r2SCAN with independent particles and HSE06's gap, at 589 nm gives orthorhombic ZnSn2O3 [Cmc2_1] a double refraction at 589 nm (if that is longer than the direct-gap wavelength) of 0.055 and a refractive index n at 589 nm (below the direct band gap) of 2.37.
r²SCAN gives CaY2Zn2 [Cmcm] an Y 4d orbital occupancy per atom of 2.5, an E_F-referenced center of mass of the occupied Y 4d partial DOS of -1.25 eV, a Zn 3d orbital occupancy per atom of 10 and an E_F-referenced center of mass of the occupied Zn 3d partial DOS of -7.15 eV.
WC gives tetragonal LiMg2NS [P4/mmm] a harmonic mean of the directional hole effective masses of 0.572 m0.
r2SCAN+U gives monoclinic Fe3B7O14 [Cc] a splitting between the top valence band and the next same-spin band of 0.00 eV and an energy distance to the opposite-spin VBM of 0.97 eV.
HSE06 + SOC predicts that hole carriers in rhombohedral BiAsSe3 [R3m] has a thermopower at 600 K for a doping level of 1e+18 cm⁻³ of 472 uV/K, a thermopower at 600 K for a doping level of 1e+19 cm⁻³ of 424 uV/K, a thermopower at 600 K for a doping level of 1e+20 cm⁻³ of 242 uV/K and a thermopower at 600 K for a doping level of 1e+21 cm⁻³ of 85 uV/K.
r2SCAN+rVV10 gives orthorhombic (H3O)HSO4 (hydronium hydrogen sulfate) [P2_12_12_1] an energy above the convex hull of 0.0 meV/atom, a cohesive energy of 3.88 eV atom⁻¹ and a theoretical density of 2.21 g/cm³.
HSE06 + SOC predicts that holes in LaMgSn2 [I-42m] has a thermopower at 300 K for a doping level of 1e+18 cm⁻³ of -1 uV/K, a thermopower at 300 K for a doping level of 1e+19 cm⁻³ of -1 uV/K, a thermopower at 300 K for a doping level of 1e+20 cm⁻³ of 1 uV/K and a thermopower at 300 K for a doping level of 1e+21 cm⁻³ of 14 uV/K.
HSE gives triclinic Ac2AuIrO8 [P-1] a calculated minimum direct band gap of 1.13 eV.
r2SCAN+D4 gives beta-As2Te3 [R-3m] an E_exf of 18.4 meV/Å² and an exfoliation energy without dispersion correction of 6.7 meV/Å².
GGA-PBEsol gives orthorhombic Hf2TiO5 [Cmc2_1] (external pressure of 8 GPa) a DOS within ~0.4 eV of E_F of 0.390 states/eV per atom, a spin polarization near the Fermi level of 12.66 % and a largest local magnetic moment (spin contribution) of 0.320 μB.
r2SCAN+rVV10 predicts that rhombohedral GaS (gallium monosulfide) [R3m] has a pressure shift rate of the highest-frequency vibrational mode of 5.1 cm-1/GPa, a mode Grüneisen parameter γ(ω_max) of 0.40, a γ_min for phonon modes with ω ≥ 50 cm-1 of 0.17 and a bulk modulus B of 29 GPa. Measurements on GaS (P63/mmc) find a bulk modulus of 37 GPa.
r2SCAN with HSE06 band edges gives Pd vacancy in Na2PdP2O7 [C2/c] (remark: further charges may be stable) an E_ZPL (electron capture, initial charge -1) of 1.47 eV, a reorganization energy for electron capture by the q = -1 defect of 0.96 eV, an average phonon energy ⟨ħω⟩ for electron trapping at a defect of charge -1 of 90 meV, a Huang–Rhys factor S (lower bound, electron capture, q = -1) of 10.7 and a classical electron capture barrier for charge state -1 of 0.07 eV.
PET-MAD-S 1.6+D3(BJ) (machine-learned potential) gives fluorite thorium(IV) oxide (under uniaxial strain of -0.75% in the [111] direction) an orientation-averaged phonon thermal conductivity at 300 K of 13.49 W m-1 K-1, a phonon thermal conductivity perpendicular to the c-axis at 300 K of 12.92 W m-1 K-1, a c-axis component of the lattice thermal conductivity tensor at 300 K of 14.64 W m-1 K-1 and an isotopically pure lattice thermal conductivity κ_pure at 300 K, averaged over x, y and z of 13.50 W m-1 K-1. Experiment gives unstrained ThO2 (Fm-3m) a thermal conductivity of 14 W/(m K) (300 K).
r2SCAN+rVV10 predicts that hexagonal NiAs(10-10)/hexagonal MoC(10-10) has an interfacial work of separation of 2.40 J/m², a closest atomic contact across the interface of 1.87 angstrom and a contact potential of -0.29 eV.
r²SCAN predicts that orthorhombic BiAlGeO5 [Pbam] has a nearest-neighbour Ge–O distance of 1.78 angstrom, a nearest-neighbour Al–O distance of 1.91 angstrom and a nearest-neighbour Bi–O distance of 2.30 angstrom.
HSE gives Ni in place of Ti at the interface of C49-TiSi2(131) on Si(111) (1.3×10¹⁴ per cm²) (remark: another sort of site lies lower; a nearly equal site gives another shift; an idealized interface; the same calculation in r2SCAN failed its lab check) an electron barrier height of 0.91 eV and a hole Schottky barrier height of 0.24 eV.
OFR2 predicts that rhombohedral Sr2LaAl9 [R-3m] (remark: doubtful: it includes the strain energy of another functional's geometry) has an E_form of -0.31 eV atom⁻¹.
TASK predicts that monoclinic SmTaO4 (samarium orthotantalate) [P2/c] (remark: 4f levels left out) has a calculated difference between the minimum direct gap and the fundamental gap with the TASK functional of 0.37 eV.
r²SCAN gives hexagonal Ca3Mg4 [P6_3/m] a hyperbolic bandwidth of 0.00 eV and an average imaginary part of the interband relative permittivity (800–2500 nm) of 36.
r2SCAN+U gives tetragonal CrCmO4 [I4_122] a mean atomic volume of 14.1 Å³ per atom.
r²SCAN gives trigonal PaRu3Ga2 [P-3m1] an ε_2 at 0.5 eV excluding the intraband (Drude) term of 21, an ε_2 at 0.75 eV excluding the intraband (Drude) term of 17, an ε_2 at 1 eV excluding the intraband (Drude) term of 22, an ε_2 at 1.25 eV excluding the intraband (Drude) term of 28, an ε_2 at 1.5 eV excluding the intraband (Drude) term of 28 and an ε_2 at 2 eV excluding the intraband (Drude) term of 22.
r²SCAN gives tetragonal LaRh2Ga2 [P4/nmm] a dip position in the reflection spectrum of 650 nm and a minimum reflectance of the dip of 52 %.
r2SCAN+rVV10 predicts that cubic GaAs(110)/orthorhombic V2MoO8(010) has a closest atomic contact across the interface of 1.82 angstrom.
HSE predicts that tetragonal Pb2FeO2F2 [I4/mmm] has a mean atomic volume of 15.7 Å³ per atom.
r²SCAN gives triclinic ScRu2OsAlSi3 [P-1] an E_form of -0.69 eV atom⁻¹.
r2SCAN+U gives CaLaMnNbO6 [Pc] an E_form of -3.19 eV atom⁻¹.
r²SCAN predicts that monoclinic YNb2Mn9 [C2/m] has an average Bader volume per Y atom of 15.3 Å³, an average Bader volume per Nb atom of 17.7 Å³ and an average Bader volume per Mn atom of 15.4 Å³.
r2SCAN+rVV10 gives Cmce BaSiN2(010) on F-43m AlP(110) an interfacial work of separation of 0.47 J/m², a closest atomic contact across the interface of 3.35 angstrom and an interfacial dipole of -2.80 eV.
r²SCAN predicts that Mn2Ni4Zn2C [I4/mmm] has a mean atomic volume of 11.3 Å³ per atom.
r2SCAN+rVV10 predicts that the (10-1) surface plane of monoclinic Ba3B6O11F2 [P2_1] (remark: from the mean of two faces 1.1 eV apart; about 0.7 eV more on a face of like energy) has a CBM depth below vacuum (semi-local functional) of 0.37 eV and a surface ionization energy (IE) calculated with a semilocal XC functional of 6.26 eV.
r2SCAN + SOC gives hexagonal Fe7C3 [P6_3mc] a spin-only saturation magnetization μ₀M_s of 1.90 T.
r²SCAN gives NaLiZn3O4 [Cm] an elastic modulus c44 of 30.0 GPa, an elastic modulus c55 of 45.8 GPa, an elastic modulus c66 of 36.9 GPa, an elastic modulus c15 of -8.5 GPa, an elastic modulus c25 of -1.7 GPa and an elastic modulus c35 of -0.8 GPa.